4H-SiC channel with an a-Sc<sub>0.8</sub>Si<sub>0.2</sub>O<sub>1.6</sub> dielectric / r2SCAN with hybrid band edges (remark: a learned potential made the glass) / hole barrier: 2.291 eV
alpha-NaFeO2 in R-3m / PBEsol+DMFT at 600 K with no U on the anions / photon energy at which an insulator's absorption reaches 5 per μm by DMFT: 3.7 eV / absorption coefficient at 633 nm by DMFT: 0.0 per μm / reflectance at 633 nm by DMFT: 9 % / gap of the paramagnet in DMFT's optics: 3.3 eV / solar absorptance of an insulator's 200 nm film by DMFT: 1 %
C<sub>17</sub>H<sub>14</sub>AgClN<sub>2</sub>O<sub>5</sub> in P2<sub>1</sub>/m, No. 11 / r2SCAN+rVV10 / electron mass (at 27° from a): 0.39 m_e / electron mass (at 11° from [101]): 3.4 m_e
Mg2CdZnO4 in I-42m / r2SCAN / bulk modulus: 125 GPa
PbSi<sub>7</sub> in Cm, No. 8 / PBEsol / volume: 22.0 Å³/atom
GaNiS<sub>7</sub>Sm<sub>3</sub> in P6<sub>3</sub>, No. 173 / r2SCAN / net moment without 4f moments: 0.00 μB per formula unit
Mg<sub>3</sub>S<sub>2</sub>SeTe<sub>3</sub>Zn<sub>3</sub> in Cm, No. 8, +2% [010] uniaxial strain / r2SCAN / lowest optical phonon at the zone centre (negative if imaginary): 42.22 cm⁻¹ / mean electronic relative permittivity: 5.609 / long-wavelength refractive index (mean over directions): 2.368
YNi4CuSn2 in R-3m / r2SCAN / states at the Fermi level: 0.51 per eV per atom
BCo<sub>3</sub> in Cmcm, No. 63 / r2SCAN / net moment: 1.07 μB/atom; vs experiment: BCo3 (Pnma): net moment = 0.825 μB/atom (at a low temperature, on a bulk sample)
Ti6FeIn2 in Amm2 / r2SCAN / energy of formation: -0.15 eV/atom
VTc2Se4 in P1 / r2SCAN / states at the Fermi level per eV per atom of its element (V 3d): 0.33 / states at the Fermi level per eV per atom of its element (Tc 4d): 0.047 / states at the Fermi level per eV per atom of its element (Se 4p): 0.031
Al<sub>4</sub>PdTi<sub>3</sub> in P4/mmm, No. 123 / r2SCAN / mean Bader basin volume (Ti): 13.1 Å³ / mean Bader basin volume (Pd): 21.4 Å³ / mean Bader basin volume (Al): 16.1 Å³